DFT results

- Al5P2AsSb2 (space group P1, triclinic): PET-OMAD-S (machine-learned potential) cell volume per atom 24.0 Å3/atom
- Be2SiO4 (space group I-42d): r²SCAN cell volume per atom 8.1 Å3/atom [observed: Be2SiO4 (R-3): volume 8.82 Å³/atom (diffraction)]